With DFT (r2SCAN), we obtain for Zr3Pd2PtAl3 (space group P-62m) an elastic shear modulus of 64.2 GPa, an elastic modulus of 169 GPa, a Poisson's ratio (μ) of 0.32, a volumetric mass density of 7.93 g/cm³, a bulk modulus B of 152 GPa and a universal elastic anisotropy index of 0.86.

With r2SCAN+rVV10, we obtain for Be₂NOF₅ (space group No. 19) an elastic shear modulus of 12 GPa and an elastic modulus of 32 GPa.

Calculations on ZrTiO4 (space group P21212) with DFT (r2SCAN) yield an elastic shear modulus of 81.7 GPa, an elastic modulus of 217 GPa, a Poisson's ratio (μ) of 0.33, a volumetric mass density of 4.95 g/cm³, a bulk modulus B of 207 GPa and a universal elastic anisotropy index of 0.34. When ZrTiO4 (alloy, Pbcn) is measured, the Young's modulus is 161 GPa (impulse excitation on ceramics of several porosities). When ZrTiO4 (columbite-type (alpha-PbO2), disordered cations, Pbcn) is measured, the bulk modulus is 144 GPa (ceramic, 300 K, high-pressure x-ray diffraction). When ZrTiO4 (orthorhombic, Pbcn) is measured, the density is 5.15 g/cm³ (theoretical density from unit cell).

With r2SCAN+U, we obtain for MnPtIrO₆ (space group No. 163) an elastic shear modulus of 57.0 GPa, an elastic modulus of 145 GPa, a Poisson's ratio (μ) of 0.27, a volumetric mass density of 8.99 g/cm³, a bulk modulus B of 97.0 GPa and a universal elastic anisotropy index of 1.4.

With DFT (r2SCAN), we obtain for Ba2GaGe (space group Amm2) an elastic shear modulus of 19 GPa and an elastic modulus of 46 GPa.

Calculations on SrFe2As2 (space group I4/mmm) with DFT (r2SCAN) yield an elastic shear modulus of 32.7 GPa, an elastic modulus of 83.3 GPa, a Poisson's ratio (μ) of 0.27, a volumetric mass density of 5.80 g/cm³, a bulk modulus B of 60.6 GPa and a universal elastic anisotropy index of 0.42. Experiment gives it a density of 6.098 g/cm³ (ThCr2Si2 type, single crystal, 250 K, single-crystal x-ray diffraction) and a bulk modulus of 63.63 GPa (powder, 295 K, synchrotron X-ray diffraction in helium).

With DFT (r2SCAN), we obtain for Sc2Mn2Si2C (space group C2/m) an elastic shear modulus of 84.9 GPa, an elastic modulus of 211 GPa, a Poisson's ratio (μ) of 0.24, a volumetric mass density of 4.51 g/cm³, a bulk modulus B of 137 GPa and a universal elastic anisotropy index of 0.50.

Calculations on Zr₃Fe₂CoO (space group No. 227) with DFT (r2SCAN) yield an elastic shear modulus of 93 GPa and an elastic modulus of 234 GPa.